Within DFT (r2SCAN), C15 ThOs2 (remark: metallic, and in good metals electrons carry most of the heat) is found to have a ratio of bulk modulus to shear modulus of 7.78, a longitudinal speed of sound of 3.83 km s⁻¹, a shear sound velocity of 1.27 km s⁻¹, a mean sound speed of 1.44 km s⁻¹, a Debye temperature of 161 K and a minimum lattice thermal conductivity of 0.50 W/(m K).
Y5Al2As (space group I4/mcm, #140) was studied in DFT (r2SCAN) (remark: metallic, and in good metals electrons carry most of the heat), where its ratio of bulk modulus to shear modulus equals 1.97, its longitudinal speed of sound equals 4.53 km s⁻¹, its shear sound velocity equals 2.49 km s⁻¹, its mean sound speed equals 2.77 km s⁻¹, its Debye temperature equals 280 K and its minimum lattice thermal conductivity equals 0.61 W/(m K).
Within DFT (r2SCAN), Mg2ScCr3Se8 (space group R-3m, #166) is found to have a ratio of bulk modulus to shear modulus of 2.58, a longitudinal speed of sound of 4.74 km s⁻¹, a shear sound velocity of 2.40 km s⁻¹, a mean sound speed of 2.69 km s⁻¹, a Debye temperature of 282 K and a minimum lattice thermal conductivity of 0.66 W/(m K).
Sc3RhIr2Sn3 (space group P-62m) was studied in DFT (r2SCAN) (remark: metallic, and in good metals electrons carry most of the heat), where its ratio of bulk modulus to shear modulus equals 2.38, its longitudinal speed of sound equals 4.69 km s⁻¹, its shear sound velocity equals 2.43 km s⁻¹, its mean sound speed equals 2.73 km s⁻¹, its Debye temperature equals 306 K and its minimum lattice thermal conductivity equals 0.76 W/(m K).
Within r²SCAN+rVV10, C24H16Cl2Cu2N2O2 (space group P-1, #2) is found to have a ratio of bulk modulus to shear modulus of 3.06, a longitudinal speed of sound of 3.77 km s⁻¹, a shear sound velocity of 1.80 km s⁻¹, a mean sound speed of 2.02 km s⁻¹, a Debye temperature of 280 K and a minimum lattice thermal conductivity of 0.89 W/(m K).
Within DFT (r2SCAN), TiRh6Ir (space group Fm-3m) (remark: metallic, and in good metals electrons carry most of the heat) is found to have a ratio of bulk modulus to shear modulus of 1.72, a longitudinal speed of sound of 6.23 km s⁻¹, a shear sound velocity of 3.56 km s⁻¹, a mean sound speed of 3.96 km s⁻¹, a Debye temperature of 491 K and a minimum lattice thermal conductivity of 1.3 W/(m K).
Nb4ZnC2 (space group Cmcm) was studied in DFT (r2SCAN) (remark: metallic, and in good metals electrons carry most of the heat), where its ratio of bulk modulus to shear modulus equals 1.95, its longitudinal speed of sound equals 6.84 km s⁻¹, its shear sound velocity equals 3.78 km s⁻¹, its mean sound speed equals 4.21 km s⁻¹, its Debye temperature equals 521 K and its minimum lattice thermal conductivity equals 1.4 W/(m K).
Sc3Rh4Ge (space group P4/mmm, #123) was studied in DFT (r2SCAN) (remark: metallic, and in good metals electrons carry most of the heat), where its ratio of bulk modulus to shear modulus equals 3.35, its longitudinal speed of sound equals 5.32 km s⁻¹, its shear sound velocity equals 2.46 km s⁻¹, its mean sound speed equals 2.77 km s⁻¹, its Debye temperature equals 329 K and its minimum lattice thermal conductivity equals 0.91 W/(m K).
Ba2Au2BiSb (space group P-6m2, #187) was studied in r²SCAN+rVV10 (remark: metallic, and in good metals electrons carry most of the heat), where its ratio of bulk modulus to shear modulus equals 1.74, its longitudinal speed of sound equals 3.16 km s⁻¹, its shear sound velocity equals 1.80 km s⁻¹, its mean sound speed equals 2.00 km s⁻¹, its Debye temperature equals 189 K and its minimum lattice thermal conductivity equals 0.38 W/(m K).
C2H10N2O6P2Zn2 (space group P2_1/c, #14) was studied in r²SCAN+rVV10, where its ratio of bulk modulus to shear modulus equals 2.47, its longitudinal speed of sound equals 4.53 km s⁻¹, its shear sound velocity equals 2.32 km s⁻¹, its mean sound speed equals 2.60 km s⁻¹, its Debye temperature equals 361 K and its minimum lattice thermal conductivity equals 1.1 W/(m K).
Within r²SCAN+U, trirutile LiV2F6 (remark: metallic, and in good metals electrons carry most of the heat) is found to have a ratio of bulk modulus to shear modulus of 2.30, a longitudinal speed of sound of 6.19 km s⁻¹, a shear sound velocity of 3.24 km s⁻¹, a mean sound speed of 3.63 km s⁻¹, a Debye temperature of 482 K and a minimum lattice thermal conductivity of 1.4 W/(m K).
Within DFT (r2SCAN), MgMo2Rh3 (space group P4/mmm, #123) (remark: metallic, and in good metals electrons carry most of the heat) is found to have a ratio of bulk modulus to shear modulus of 1.86, a longitudinal speed of sound of 5.97 km s⁻¹, a shear sound velocity of 3.34 km s⁻¹, a mean sound speed of 3.72 km s⁻¹, a Debye temperature of 453 K and a minimum lattice thermal conductivity of 1.2 W/(m K).
When BaPb3 (R-3m) is measured, the Debye temperature is 133 K (single crystal, calorimetric, low-temperature Cp/T against T^2 fit). BaPb3 (space group R-3m, #166) was studied in DFT (r2SCAN) (remark: metallic, and in good metals electrons carry most of the heat), where its ratio of bulk modulus to shear modulus equals 1.95, its longitudinal speed of sound equals 2.43 km s⁻¹, its shear sound velocity equals 1.34 km s⁻¹, its mean sound speed equals 1.49 km s⁻¹, its Debye temperature equals 137 K and its minimum lattice thermal conductivity equals 0.27 W/(m K).
La8Zn2Ga (space group C2/m, #12) was studied in DFT (r2SCAN) (remark: metallic, and in good metals electrons carry most of the heat), where its ratio of bulk modulus to shear modulus equals 2.91, its longitudinal speed of sound equals 2.82 km s⁻¹, its shear sound velocity equals 1.37 km s⁻¹, its mean sound speed equals 1.54 km s⁻¹, its Debye temperature equals 146 K and its minimum lattice thermal conductivity equals 0.31 W/(m K).
LaPt6Ge3Si (space group P-6m2, #187) was studied in DFT (r2SCAN) (remark: metallic, and in good metals electrons carry most of the heat), where its ratio of bulk modulus to shear modulus equals 4.78, its longitudinal speed of sound equals 4.11 km s⁻¹, its shear sound velocity equals 1.66 km s⁻¹, its mean sound speed equals 1.88 km s⁻¹, its Debye temperature equals 219 K and its minimum lattice thermal conductivity equals 0.63 W/(m K).
Lu2Mo3O12 (space group P-42_1m, #113) was studied in DFT (r2SCAN), where its ratio of bulk modulus to shear modulus equals 1.95, its longitudinal speed of sound equals 4.90 km s⁻¹, its shear sound velocity equals 2.71 km s⁻¹, its mean sound speed equals 3.02 km s⁻¹, its Debye temperature equals 355 K and its minimum lattice thermal conductivity equals 0.90 W/(m K).
Within DFT (r2SCAN), LaY2Ag4Sn4 (space group Immm, #71) (remark: metallic, and in good metals electrons carry most of the heat) is found to have a ratio of bulk modulus to shear modulus of 1.91, a longitudinal speed of sound of 4.13 km s⁻¹, a shear sound velocity of 2.29 km s⁻¹, a mean sound speed of 2.55 km s⁻¹, a Debye temperature of 264 K and a minimum lattice thermal conductivity of 0.58 W/(m K).
Within DFT (r2SCAN), NbNi5Cu2 (space group I4/mmm, #139) (remark: metallic, and in good metals electrons carry most of the heat) is found to have a ratio of bulk modulus to shear modulus of 2.44, a longitudinal speed of sound of 5.88 km s⁻¹, a shear sound velocity of 3.03 km s⁻¹, a mean sound speed of 3.39 km s⁻¹, a Debye temperature of 448 K and a minimum lattice thermal conductivity of 1.3 W/(m K).
Within DFT (r2SCAN), CaMn2Si2 (space group I4/mmm, #139) (remark: metallic, and in good metals electrons carry most of the heat) is found to have a ratio of bulk modulus to shear modulus of 1.21, a longitudinal speed of sound of 6.19 km s⁻¹, a shear sound velocity of 3.88 km s⁻¹, a mean sound speed of 4.27 km s⁻¹, a Debye temperature of 489 K and a minimum lattice thermal conductivity of 1.1 W/(m K).
Within DFT (r2SCAN), UReB4 (space group Cmmm, #65) (remark: metallic, and in good metals electrons carry most of the heat) is found to have a ratio of bulk modulus to shear modulus of 1.16, a longitudinal speed of sound of 6.60 km s⁻¹, a shear sound velocity of 4.18 km s⁻¹, a mean sound speed of 4.60 km s⁻¹, a Debye temperature of 629 K and a minimum lattice thermal conductivity of 1.8 W/(m K).
Within DFT (r2SCAN), Zr3Co2Si4 (space group C2/m) (remark: metallic, and in good metals electrons carry most of the heat) is found to have a ratio of bulk modulus to shear modulus of 1.60, a longitudinal speed of sound of 7.03 km s⁻¹, a shear sound velocity of 4.10 km s⁻¹, a mean sound speed of 4.55 km s⁻¹, a Debye temperature of 545 K and a minimum lattice thermal conductivity of 1.4 W/(m K).
C10H20N4O4S (space group P-1) was studied in r²SCAN+rVV10, where its ratio of bulk modulus to shear modulus equals 2.40, its longitudinal speed of sound equals 4.80 km s⁻¹, its shear sound velocity equals 2.49 km s⁻¹, its mean sound speed equals 2.78 km s⁻¹, its Debye temperature equals 408 K and its minimum lattice thermal conductivity equals 1.3 W/(m K).
Within DFT (r2SCAN), AgAu2Al2 (space group P-1, #2) (remark: metallic, and in good metals electrons carry most of the heat) is found to have a ratio of bulk modulus to shear modulus of 2.96, a longitudinal speed of sound of 3.84 km s⁻¹, a shear sound velocity of 1.85 km s⁻¹, a mean sound speed of 2.08 km s⁻¹, a Debye temperature of 242 K and a minimum lattice thermal conductivity of 0.64 W/(m K).
Within r²SCAN+U, FeInIrO6 (space group P-31c, #163) is found to have a ratio of bulk modulus to shear modulus of 2.30, a longitudinal speed of sound of 6.10 km s⁻¹, a shear sound velocity of 3.20 km s⁻¹, a mean sound speed of 3.58 km s⁻¹, a Debye temperature of 476 K and a minimum lattice thermal conductivity of 1.4 W/(m K).
Within DFT (r2SCAN), La2AgSi3 (space group Imm2, #44) (remark: metallic, and in good metals electrons carry most of the heat) is found to have a ratio of bulk modulus to shear modulus of 1.62, a longitudinal speed of sound of 5.21 km s⁻¹, a shear sound velocity of 3.03 km s⁻¹, a mean sound speed of 3.36 km s⁻¹, a Debye temperature of 354 K and a minimum lattice thermal conductivity of 0.79 W/(m K).
La2W3Si4 (space group P2_1/c, #14) was studied in DFT (r2SCAN) (remark: metallic, and in good metals electrons carry most of the heat), where its ratio of bulk modulus to shear modulus equals 1.77, its longitudinal speed of sound equals 5.17 km s⁻¹, its shear sound velocity equals 2.93 km s⁻¹, its mean sound speed equals 3.26 km s⁻¹, its Debye temperature equals 370 K and its minimum lattice thermal conductivity equals 0.89 W/(m K).
TaNbIrPt (space group Pmmm, #47) was studied in DFT (r2SCAN) (remark: metallic, and in good metals electrons carry most of the heat), where its ratio of bulk modulus to shear modulus equals 2.20, its longitudinal speed of sound equals 5.05 km s⁻¹, its shear sound velocity equals 2.69 km s⁻¹, its mean sound speed equals 3.00 km s⁻¹, its Debye temperature equals 355 K and its minimum lattice thermal conductivity equals 0.91 W/(m K).
Within r²SCAN+rVV10, Cu2CdGeTe4 (space group I-42m) is found to have a ratio of bulk modulus to shear modulus of 2.41, a longitudinal speed of sound of 3.73 km s⁻¹, a shear sound velocity of 1.93 km s⁻¹, a mean sound speed of 2.16 km s⁻¹, a Debye temperature of 211 K and a minimum lattice thermal conductivity of 0.46 W/(m K).
Within DFT (r2SCAN), CrTi3S6 (space group R-3) is found to have a ratio of bulk modulus to shear modulus of 1.18, a longitudinal speed of sound of 6.15 km s⁻¹, a shear sound velocity of 3.87 km s⁻¹, a mean sound speed of 4.26 km s⁻¹, a Debye temperature of 487 K and a minimum lattice thermal conductivity of 1.1 W/(m K).
Within DFT (r2SCAN), La2YGa (space group Cmcm, #63) (remark: metallic, and in good metals electrons carry most of the heat) is found to have a ratio of bulk modulus to shear modulus of 1.73, a longitudinal speed of sound of 3.22 km s⁻¹, a shear sound velocity of 1.84 km s⁻¹, a mean sound speed of 2.05 km s⁻¹, a Debye temperature of 191 K and a minimum lattice thermal conductivity of 0.38 W/(m K).
Within DFT (r2SCAN), Er2Be2GeO7 (space group P-421m) is found to have a ratio of bulk modulus to shear modulus of 1.89, a longitudinal speed of sound of 6.47 km s⁻¹, a shear sound velocity of 3.60 km s⁻¹, a mean sound speed of 4.01 km s⁻¹, a Debye temperature of 543 K and a minimum lattice thermal conductivity of 1.6 W/(m K).
SrCa2BiN (space group P4/mmm, #123) was studied in r²SCAN+rVV10, where its ratio of bulk modulus to shear modulus equals 1.17, its longitudinal speed of sound equals 4.81 km s⁻¹, its shear sound velocity equals 3.03 km s⁻¹, its mean sound speed equals 3.34 km s⁻¹, its Debye temperature equals 341 K and its minimum lattice thermal conductivity equals 0.71 W/(m K).